DFT results

Ti₁₀CuSb₅ (I422, No. 97) | DFT-r2SCAN | compression modulus: 128 GPa
cubic SiGe(110)/tetragonal ZnSiAs₂(110) stack | r²SCAN+rVV10 | work of separation: 2.36 J/m² | minimum film–substrate interatomic distance: 2.36 Å
CrCo₅(010) surface (Cm, No. 8), 6.2 Å thick film | MACE-MPA-0 (machine-learned potential) | γ_surf: 2.7 J/m²
Ta4Co5Sb5 (I-4) | DFT-r2SCAN | electric field gradient V_zz at Ta: -2.67 ×10²¹ V/m² | EFG asymmetry parameter η at the Ta site: 0.55 | Ta NQCC (absolute value): 205 MHz | highest NQR transition frequency for Ta: 42.5 MHz
Ra₂OAtF (C2/m, No. 12) | r²SCAN+rVV10 | electron effective mass for density of states calculations: 0.29 m₀ | effective density of states at the conduction band edge at room temperature: 3.8e+18 per cm³ | energy difference between the first and second conduction bands: 1.45 eV | hole mass: 5.9 m₀ | hole density-of-states effective mass: 12 m₀ | effective DOS N_v (T = 300 K): 1.1e+21 per cm³
Hf4CN3 (P4/mmm) | DFT-HSE06 (remark: doubtful: it includes the strain energy of another functional's geometry) | heat of formation: -1.6 eV atom⁻¹
rhombohedral LiNbO₃ (R3c, No. 161), Ce atom occupying a Li lattice site | r²SCAN with HSE06 band edges (remark: further charges may be stable) | emission bandwidth at room temperature for hole capture by a center of charge +2: 0.60 eV
Hf₂CrPd (P4/mmm, No. 123) | DFT-r2SCAN | plasma frequency ω_p: 4.67 eV | r.m.s. Fermi speed: 4.69 ×10⁵ m/s | interconnect figure of merit ρλ: 11.2 ×10⁻¹⁶ Ω m² | minimum unscreened plasma frequency: 4.59 eV | ω_p,max: 4.82 eV | best-axis ρλ: 10.9 ×10⁻¹⁶ Ω m²
Ba₆Zn₆ZrS₁₄ (I4/mcm, No. 140) | r²SCAN+rVV10 | electron effective mass: 1.60 m₀
Rh₂GeAs (P2₁/m, No. 11) | DFT-r2SCAN | As 4s orbital occupancy per atom: 1.6 | normalized first moment of the occupied As 4s projected density of states about E_F: -12.10 eV | As 4p orbital occupancy per atom: 3.3 | normalized first moment of the occupied As 4p projected density of states about E_F: -4.72 eV
CrP₃O₉ (P2₁/c, No. 14) | r²SCAN+U | average volume per atom: 15 A^3/atom [experiment: volume = 14.56 Å³/atom (diffraction)]
Ta₅Ge₃ (I4/mcm, No. 140) | DFT-PBE | heat of formation: -0.4 eV atom⁻¹